r²SCAN predicts that HfNi₁₀Sr (Pmmm, orthorhombic) has a volume per atom of 13 A^3/atom.
r²SCAN predicts that Ca₈N₄Pt (F-43m, cubic) has a static dielectric constant κ of 19.
AMSET without the carriers' screening of phonons (r2SCAN's bands fitted to HSE06's, with spin-orbit coupling) gives InS₆Sc₃ (R3, rhombohedral) a POP share of the total hole scattering rate at 900 K (pure crystal) of 98 %, an AMSET peak σS² along the most favorable axis divided by σS² along the least favorable axis at equal p-type doping and 900 K of 1.3, a maximum p-type power factor along the best axis at 900 K from AMSET of 7.7 μW/(cm K²), an electrical conductivity σ computed with AMSET for 10¹⁹ cm⁻³ hole doping at 900 K of 4 S/cm and a μp from AMSET at 900 K and 10¹⁹ holes/cm³ of 3 cm² V⁻¹ s⁻¹.
r2SCAN+rVV10 gives yttrium monosilicide (001) on strontium metaantimonate (10-12) (remark: this method failed a lab check: work of separation) a W_sep of 2.15 J/m^2.
r2SCAN+rVV10 with HSE06 band edges gives tetragonal barium titanate (100)/magnesium fluoride (100) a valence-band edge of BaTiO₃ above that of MgF₂ of 3.35 eV and a conduction-band edge of BaTiO₃ above that of MgF₂ of -3.00 eV.
r²SCAN predicts that CoCu₂Te₃ (C2/m, monoclinic) has a Co-site Vzz of 1.01 ×10²¹ V/m², a ηQ(Co) of 0.12, a Co quadrupolar coupling constant CQ (absolute value) of 10.3 MHz and a highest Co NQR frequency of 2.20 MHz.
r²SCAN gives In₄PdTi₅ (P4/mmm, tetragonal) a n(Ti 3d) per atom summed over filled states of 2.9, a barycentre of the filled part of the Ti 3d band referenced to the Fermi energy of -1.37 eV, a n(Pd 4d) per atom summed over filled states of 9.2, a barycentre of the filled part of the Pd 4d band referenced to the Fermi energy of -3.75 eV, a n(In 5s) per atom summed over filled states of 1.1 and a barycentre of the filled part of the In 5s band referenced to the Fermi energy of -6.31 eV.
r2SCAN+U gives CrCsF₆K₂ (P2₁/c, monoclinic) an energy above the convex hull of 48 meV atom⁻¹ and a mass per unit volume of 3.45 g/cm^3.
r2SCAN+U gives Co₃O₈Zn₂ (P6₃mc, hexagonal) a volume per atom of 10 A^3/atom.
r2SCAN+rVV10 gives C₈H₈BrNO (P-1, triclinic) a volume per atom of 10 A^3/atom.
r²SCAN predicts that CaRh2Al2 (P4/nmm) has an average QTAIM atomic volume of Ca of 13.4 Å3, an average QTAIM atomic volume of Rh of 29.9 Å3 and an average QTAIM atomic volume of Al of 8.3 Å3.
r2SCAN+U predicts that FeTiO3 (P-1) has a mass per unit volume of 4.74 g/cm^3 and an energy above the convex hull of competing phases of -15 meV atom⁻¹. When FeTiO3 (ilmenite, R-3) is measured, the density is 4.72 g/cm³ (from specific gravity).
optB88-vdW predicts that PbTa₂ (I4/mmm, tetragonal) has a lowest zone-center optical phonon frequency (negative if imaginary) of 111.7 cm^-1.
r2SCAN+U predicts that magnesioferrite (Fe₂MgO₄) has a density-of-states mass of conduction electrons of 3.5 m0, an effective density of states at the conduction band edge at room temperature of 1.6e+20 cm⁻³, an energy difference from the first conduction band to the next with the same spin of 0.12 eV, a mh* of 2.5 m0, a m*_DOS,h of 8.8 m0 and a valence-band effective DOS at room temperature of 6.5e+20 cm⁻³.
r2SCAN+U gives Al₂FeO₈Te (Cmmm, orthorhombic) an electron effective mass of 4.30 m0.
HSE gives FO₄PSn (Pnma, orthorhombic) a calculated band gap of 5.0 eV.
r²SCAN predicts that BaTe₂ (I4/mcm, tetragonal) has a temperature derivative of the valence band maximum energy at room temperature without thermal expansion of -0.01 meV/K, a zero-point renormalization of the valence band maximum at fixed lattice parameters of 12 meV and an electron–phonon renormalisation of the valence band maximum at room temperature with fixed lattice parameters of 8 meV.
r²SCAN predicts that MnSc₂Si₂ (C2/m, monoclinic) has a shear modulus G of 76.8 GPa, a Young's modulus (Y) of 184 GPa, a Poisson's ratio of 0.20, a mass per unit volume of 3.89 g/cm^3, an incompressibility K of 101 GPa and a universal anisotropy index A^U of 0.12.
r2SCAN+rVV10 gives C₂₀H₃₀Cl₂O₂P₂Pt (P-1, triclinic) an elastic constant C11 of 12.9 GPa, an elastic constant C12 of 9.4 GPa, an elastic constant C13 of 5.2 GPa, an elastic constant C22 of 20.2 GPa, an elastic constant C23 of 4.3 GPa and an elastic constant C33 of 30.8 GPa.
GGA-PBEsol predicts that ordered Cd₀.₅Zn₀.₅Al₂O₄ (F-43m, cubic) has a lowest zone-center optical phonon frequency (negative if imaginary) of 154.2 cm^-1, a mean clamped-ion dielectric constant of 3.623, a zero-frequency electronic refractive index (directional average) of 1.903 and a Δn (ne − no) of 0.000.
r²SCAN predicts that HfTiSi2O8 (I-4m2) (at 600 K) has a frequency below which phonons contribute 50% of κL of 102 cm^-1 and a frequency below which phonons contribute 90% of κL of 365 cm^-1.
r²SCAN predicts that GeTi₂ (P6₃/mmc, hexagonal) has a mass per unit volume of 5.982 g/cm^3, an average nearest-neighbor distance of 2.620 Å, a unit cell dimension a of 4.488 Å, a lattice constant c of 5.357 Å and a ⟨d⟩ from the Ge site to its 11 NNs of 2.785 Å.
r²SCAN gives Ir₂LaMg₄ (P4₂/mnm, tetragonal) a L* value of 81, an a* value of 1, a CIE b* of 3 and a chroma (C*ab) of 3.
r²SCAN gives VCrMn (P4mm) a plasma frequency of 3.24 eV, a root mean square (RMS) electron velocity on the Fermi surface of 3.32 ×10⁵ m/s, a λ × ρ0 of 19.6 ×10⁻¹⁶ Ω m², a lowest plasma frequency ωp of 2.65 eV, a Drude plasma energy (maximum over directions) of 3.50 eV and a ρλ product along the best axis of 16.8 ×10⁻¹⁶ Ω m².
r2SCAN+U predicts that BiCrSnO6 (P42nm) (at 600 K) has a median MFP of heat-carrying phonons of 43 nm, a median velocity of the phonons responsible for heat conduction of 3.3 km s⁻¹ and a median relaxation time of heat-carrying phonons of 12 ps.
HSE gives Ba₂O₆TiY (Fm-3m, cubic) a calculated single-spin-channel band gap of 5.14 eV.
r2SCAN+rVV10 with HSE06 band edges gives a Pr-for-K substitution (Pr_K) in ordered KMgAs₀.₅P₀.₅ (P4mm, tetragonal) (crystallographic site 1b, atomic coordinates (0.5, 0.5, 0.28)) (remark: 4f levels left out) a (+/2+) level relative to the valence band maximum of 1.44 eV, a (+/2+) level's depth below the conduction band minimum of 0.83 eV, a (0/+) level relative to the valence band maximum of 2.04 eV and a (0/+) level's depth below the conduction band minimum of 0.23 eV.
GGA-PBEsol predicts that HfTiS4 (I-4) has a hole effective mass (harmonic mean over directions) of 1.946 m0, a G_VRH of 7.63 GPa, an E_Hill of 18.89 GPa, an elastic stiffness constant C11 of 20.10 GPa and an elastic stiffness constant C12 of 1.50 GPa.
r2SCAN + spin-orbit coupling gives p-type carriers in La₂MoO₆ (I4₁/acd, tetragonal) a maximum power factor divided by relaxation time at room temperature of 26 ×10¹⁰ W/(m K² s), a maximum power factor divided by relaxation time at 600 K of 33 ×10¹⁰ W/(m K² s) and a maximum power factor divided by relaxation time at 900 K of 32 ×10¹⁰ W/(m K² s).
r2SCAN+rVV10 predicts that B2 GaRu (Pm-3m, cubic) has an E_f of -0.3 eV/atom. Experiment gives it a formation enthalpy of -0.3669 eV/atom (powder, high-temperature direct synthesis calorimetry).
r2SCAN+rVV10 predicts that K2Te (Fm-3m) has a density-of-states mass of conduction electrons of 0.31 m0, an effective density of states at the conduction band edge at room temperature of 4.4e+18 cm⁻³, a gap to the next-higher conduction band of 2.75 eV, a mh* of 16 m0, a m*_DOS,h of 47 m0 and a valence-band effective DOS at room temperature of 8.1e+21 cm⁻³.
r²SCAN predicts that AlRuSc (I4mm, tetragonal) has an absorption cross section per particle volume (C_abs/V) for a small sphere immersed in water, 400 to 700 nm of 11 μm²/μm³ and an absorption cross section per particle volume (C_abs/V) for a small sphere immersed in water, 700 to 1350 nm of 3.3 μm²/μm³.